WTe2 (tungsten ditelluride) in #166 (compare: structure) was studied in DFT-PBE, where its volume in PBE equals 29.37 Å³ per atom and its formation energy in PBE equals -0.067 eV per atom. When WTe2 (Pmn21) is measured, the formation enthalpy is -38 kJ/mol (single crystal, 298.15 K, fluorine combustion calorimetry).
Within PBEsol+D3(BJ), MgSiO3 in R-3c is found to have a volume of 10.2 Å³ per atom. Experimentally, MgSiO3 (Pbca) has a volume of 10.41 Å³/atom (diffraction).
Within DFT-r2SCAN, C2N4NaY in #166 is found to have a formation energy of -0.79 eV per atom.
Within DFT-r2SCAN, Cr2FeN4 in #227 is found to have a formation energy of -0.22 eV per atom.
RbMoO2(AsO4) in Fddd was studied in DD-r²SCANH with spin-orbit coupling, where its excess of the least direct gap over the band gap by DD-r2SCANH equals 0.00 eV.
Within optB88-vdW, InN6Sc5 in #10 is found to have a mean electron effective mass of 0.28 electron masses.
Bi2Te in #164 was studied in r²SCAN+rVV10, where its density equals 8.63 g/cm³, its energy above competing phases equals 5 meV/atom, its cohesive energy equals 2.68 eV/atom and its states at Fermi level equals 0.04 per eV per atom.
Within DFT-r2SCAN, RhRuSb2Zr2 in #115 is found to have a density of 8.33 g/cm³, an energy above competing phases of 31 meV/atom, a cohesive energy of 5.60 eV/atom and a states at Fermi level of 0.90 per eV per atom.
Within LDA against the same mixture, B2Co3Hf in #191 (compare: mixture) is found to have an energy in LDA above the mixture of its competing phases of -138 meV per atom.
Within DFT-r2SCAN, Ge3HoNi in #65 is found to have a density of 8.32 g/cm³, an energy above competing phases of -13 meV/atom and a states at Fermi level of 0.24 per eV per atom.
Within DFT-r2SCAN, antifluorite Be2Si is found to have a net magnetic moment of 0.00 μB per atom.
Within DFT (LDA), rock-salt hafnium carbide is found to have a volume of 12.0 Å³ per atom.
Within DFT-HSE06, O3SnTl2 in #62 is found to have a computed least direct gap of 2.27 eV and a computed band gap with spin-orbit coupling of 2.14 eV.
F15OSn6Ta in #9 was studied in DFT-HSE06, where its computed band gap equals 4.52 eV.
CuLiSn2 in #123 was studied in DFT-PBEsol, where its formation energy equals -0.10 eV per atom.
Cl2O5Os2 in #139 was studied in DFT-r2SCAN, where its density equals 5.80 g/cm³, its energy above competing phases equals 24 meV/atom, its cohesive energy equals 4.59 eV/atom and its states at Fermi level equals 0.60 per eV per atom.